SnGe3Pb6 (I-4m2), -1.5% biaxial strain in the (001) plane | r2SCAN | cell parameter a 4.527 angstrom | length of lattice vector c 33.95 angstrom | ρ 7.540 g/cm^3 | average nearest-neighbor distance 2.793 angstrom | shortest Sn nearest-neighbour distance 2.890 angstrom | maximum first-shell Sn–neighbour separation r$_{max}$ 2.890 angstrom
CrPdO$_{2}$ (No. 166) | r²SCAN+D4 | cell parameter a 2.978 angstrom | length of lattice vector c 18.023 angstrom; vs expt.: a = 2.923, c = 18.093 Å (delafossite, 300 K, hexagonal setting, synchrotron X-ray powder diffraction)
AlCuSeTe (No. 9) | HSE06 | cell parameter a 8.276 angstrom | unit cell dimension b 8.276 angstrom | length of lattice vector c 7.038 angstrom | ρ 4.999 g/cm^3 | average nearest-neighbor distance 2.473 angstrom | lattice parameter β (conventional cell) 125.0 degrees
CuLi$_{4}$Br$_{5}$ (No. 160) | r2SCAN | cell parameter a 4.098 angstrom | length of lattice vector c 50.26 angstrom
GaInRbCsO$_{4}$ (No. 82) | r2SCAN | cell parameter a 6.054 angstrom | length of lattice vector c 8.158 angstrom | ρ 5.186 g/cm^3 | average nearest-neighbor distance 2.156 angstrom | shortest Cs nearest-neighbour distance 2.944 angstrom | maximum first-shell Cs–neighbour separation r$_{max}$ 2.944 angstrom
CsIn2 (Imma) | r2SCAN | cell parameter a 5.381 angstrom | unit cell dimension b 9.480 angstrom | length of lattice vector c 8.619 angstrom | ρ 5.477 g/cm^3 | average nearest-neighbor distance 3.301 angstrom
zircon-type VYbO$_{4}$ | vdW-DF-cx | cell parameter a 7.063 angstrom | length of lattice vector c 6.228 angstrom; vs expt.: a = 7.02, c = 6.23 Å (ZrSiO4 type)
MoTa$_{2}$ZrS$_{8}$ (No. 25) | r²SCAN+rVV10 | cell parameter a 3.340 angstrom | unit cell dimension b 12.34 angstrom | length of lattice vector c 5.826 angstrom
Ir$_{2}$ZrSi (No. 63), (010) in-plane biaxial strain of -2.25% | r2SCAN | cell parameter a 3.643 angstrom | unit cell dimension b 9.867 angstrom | length of lattice vector c 6.758 angstrom | ρ 13.78 g/cm^3 | average nearest-neighbor distance 2.504 angstrom | shortest Zr nearest-neighbour distance 2.776 angstrom
antiferroelectric orthorhombic NbNaO$_{3}$ (No. 57) | BLYP | cell parameter a 5.614 angstrom | unit cell dimension b 5.705 angstrom | length of lattice vector c 15.692 angstrom; vs expt.: a = 3.898 Å (perovskite, on the paper's own axes)
In$_{3}$Pd$_{2}$ (No. 164), -1% uniaxial strain parallel to [11$\bar{2}$0] | r2SCAN (remark: doubtful: the k-mesh, or the interpolation on it, may be too coarse) | cell parameter a 4.552 angstrom | length of lattice vector c 5.587 angstrom; vs expt.: unstrained In3Pd2 (D5_13, P-3m1): a = 4.52, c = 5.49 Å
YClBr$_{2}$ (No. 12) | HSE06+D3 | cell parameter a 7.156 angstrom | unit cell dimension b 12.05 angstrom | length of lattice vector c 6.940 angstrom | ρ 3.341 g/cm^3 | average nearest-neighbor distance 2.717 angstrom | lattice parameter β (conventional cell) 109.2 degrees
AlB$_{2}$N$_{3}$ (No. 186), under 4 GPa pressure | r2SCAN | cell parameter a 2.735 angstrom | length of lattice vector c 13.54 angstrom | ρ 3.430 g/cm^3 | average nearest-neighbor distance 1.592 angstrom | shortest Al nearest-neighbour distance 1.755 angstrom | maximum first-shell Al–neighbour separation r$_{max}$ 1.874 angstrom
ZrAg$_{2}$MgSe$_{4}$ (No. 82), (001) in-plane biaxial strain of +1.2% | HSE06 | cell parameter a 6.169 angstrom | length of lattice vector c 11.72 angstrom | ρ 4.819 g/cm^3 | average nearest-neighbor distance 2.585 angstrom | shortest Zr nearest-neighbour distance 2.542 angstrom | maximum first-shell Zr–neighbour separation r$_{max}$ 2.542 angstrom
β-GaLiO$_{2}$ | HSE06 | cell parameter a 5.416 angstrom | unit cell dimension b 6.370 angstrom | length of lattice vector c 5.022 angstrom; vs expt.: a = 5.406, b = 6.38, c = 5.013 Å (beta, orthorhombic, Pna2_1 setting, X-ray powder diffraction, on the paper's own axes)
NiPt$_{2}$Mn$_{3}$Fe$_{2}$ (No. 25) | PBEsol | cell parameter a 2.888 angstrom | unit cell dimension b 5.703 angstrom | length of lattice vector c 5.953 angstrom | ρ 12.29 g/cm^3 | average nearest-neighbor distance 2.458 angstrom | shortest Pt nearest-neighbour distance 2.594 angstrom
NaH$_{3}$Se$_{2}$O$_{6}$ (No. 14) | vdW-DF2 | cell parameter a 5.830 angstrom | unit cell dimension b 5.050 angstrom | length of lattice vector c 11.778 angstrom | angle between the a and c axes 118.78 degrees
Ni$_{6}$Zr$_{2}$HfSc$_{3}$ (No. 12), (001) in-plane biaxial strain of +2% | r2SCAN | cell parameter a 9.214 angstrom | unit cell dimension b 6.424 angstrom | length of lattice vector c 6.975 angstrom | ρ 7.261 g/cm^3 | average nearest-neighbor distance 2.664 angstrom | shortest Hf nearest-neighbour distance 2.665 angstrom
KFr$_{3}$Br$_{4}$ (No. 65) | HSE06 | cell parameter a 10.36 angstrom | unit cell dimension b 14.61 angstrom | length of lattice vector c 5.159 angstrom | ρ 4.372 g/cm^3 | average nearest-neighbor distance 3.580 angstrom | shortest K nearest-neighbour distance 3.494 angstrom
ZnGdCsTe$_{3}$ (No. 63) | HSE06+D3 | cell parameter a 4.359 angstrom | unit cell dimension b 16.223 angstrom | length of lattice vector c 11.562 angstrom; vs expt.: a = 4.416, b = 16.715, c = 11.699 Å (153 K, X-ray diffraction, on the paper's own axes)
Mn$_{4}$V$_{3}$Si (No. 166) | r2SCAN (remark: doubtful) | cell parameter a 4.019 angstrom | length of lattice vector c 19.89 angstrom | ρ 7.173 g/cm^3 | average nearest-neighbor distance 2.446 angstrom
Ga$_{2}$In$_{9}$Mg (No. 123), Zn on the Ga site, substitution level 1/4 | r2SCAN (remark: doubtful: the k-mesh, or the interpolation on it, may be too coarse) | cell parameter a 4.560 angstrom | length of lattice vector c 13.93 angstrom
Ni3Si (Pm-3m) | vdW-DF2 | cell parameter a 3.592 angstrom; vs expt.: a = 3.504 Å (Cu3Au type)
SrCaTi4O10 (P1), -1% biaxial strain in the (100) plane | HSE06 | cell parameter a 5.708 angstrom | unit cell dimension b 5.652 angstrom | length of lattice vector c 7.287 angstrom | ρ 3.860 g/cm^3 | average nearest-neighbor distance 1.869 angstrom | shortest Ti nearest-neighbour distance 1.777 angstrom
half-Heusler CoHfSb | LDA | cell parameter a 5.941 angstrom; vs expt.: a = 6.038 Å
PbSn$_{2}$Ca$_{3}$Te$_{6}$ (No. 12) | r2SCAN | cell parameter a 14.35 angstrom | unit cell dimension b 6.407 angstrom | length of lattice vector c 9.076 angstrom | ρ 5.584 g/cm^3 | average nearest-neighbor distance 3.188 angstrom | lattice parameter β (conventional cell) 108.4 degrees
SnMgSe$_{2}$ (No. 166), under 2 GPa pressure | r2SCAN | cell parameter a 4.016 angstrom | length of lattice vector c 40.06 angstrom | ρ 5.359 g/cm^3 | average nearest-neighbor distance 2.825 angstrom | avg. NN distance at the Se site (6 neighbors) 2.860 angstrom
AlN (F-43m) | MS2 | cell parameter a 4.364 angstrom; vs expt.: a = 4.38 Å (zincblende, 298 K)
Bi$_{3}$Se$_{4}$ (No. 166), Mg on the Bi site (site 1 of 2), substitution level 1/12 | r²SCAN+D3(BJ) | cell parameter a 4.258 angstrom | length of lattice vector c 38.10 angstrom | average distance from the dopant site to its 6 nearest neighbors 2.796 angstrom | change in cell volume per atom -1.956 %
ZrBi (P213) | PBEsol | cell parameter a 5.751 angstrom | ρ 10.48 g/cm^3 | average nearest-neighbor distance 2.977 angstrom
Cd$_{3}$SeTe$_{2}$ (No. 119) | r2SCAN | cell parameter a 4.546 angstrom | length of lattice vector c 19.17 angstrom | ρ 5.628 g/cm^3 | average nearest-neighbor distance 2.758 angstrom | mean nearest-neighbour (NN) distance of cadmium for a coordination number of 4 2.780 angstrom
trirutile VTa$_{2}$O$_{6}$, Co on the Ta site, substitution level 1/8 | r2SCAN (remark: not the ground state) | cell parameter a 4.714 angstrom | length of lattice vector c 9.129 angstrom | average distance from the dopant site to its 6 nearest neighbors 2.087 angstrom | change in cell volume per atom -2.204 %